First-principles data

* RbMg3CdSb3 (Pmm2, orthorhombic): r2SCAN+rVV10 calculated minimum direct band gap with spin-orbit coupling 0.89 eV
* Ir2ZnB (P63/mmc, hexagonal): DFT-r2SCAN G 96.9 GPa, elastic modulus 258 GPa, Poisson ratio 0.33, density 15.6 g/cm^3, bulk modulus −V(∂P/∂V) 257 GPa, A^U 2.0
* BaGaAlO4 (C2, monoclinic): DFT-r2SCAN band center of the strongest IR absorption 735 cm-1, integrated intensity of the strongest infrared absorption band 478 km/mol, total infrared intensity 4129 km/mol, frequency of the highest polar LO mode 893 cm-1
* RbHoGeS3 (P21/m, monoclinic): r2SCAN+rVV10 electron effective mass for density of states calculations 1.7 m0, effective DOS Nc (T = 300 K) 5.8e+19 per cm³, energy separation between the two lowest conduction bands 0.77 eV, valence-band hole effective mass 0.99 m0, hole DOS mass mdh 4.2 m0, effective DOS Nv (T = 300 K) 2.2e+20 per cm³
* La3Pd2Au (R-3c, rhombohedral): DFT-r2SCAN heat of formation -0.76 eV/atom
* Ba3CrU2O9 (Cm, monoclinic): r2SCAN+U ⟨q_Bader⟩(Ba) 1.58 e, ⟨q_Bader⟩(Cr) 1.88 e, ⟨q_Bader⟩(U) 2.61 e, ⟨q_Bader⟩(O) -1.32 e
* BaAuIn2Si (I4mm, tetragonal): PET-OMat-S (machine-learned potential) (remark: without LO-TO splitting) ω_max(Γ) 265 cm-1
* wurtzite BeO (P63mc): DFT-PBEsol volume 6.9 Å^3/atom; vs experiment: volume = 6.90 Å³/atom (diffraction)